Computed values

| Crystal | Space group | Theory | Estimated Ce³⁺ Stokes shift [eV] | Estimated spectral width of each of the two luminescence bands of trivalent cerium at 300 K [meV] |
|---|---|---|---|---|
| Li8Sr3Ca3CuP3N12 | P21 | an estimate of Ce³⁺'s light (r2SCAN+U ΔSCF and a learned potential's force constants) | 0.45 | 283 |
| M-type GdTaO4 | - | an estimate of Ce³⁺'s light (PBEsol ΔSCF and a learned potential's force constants) | 0.33 | 259 |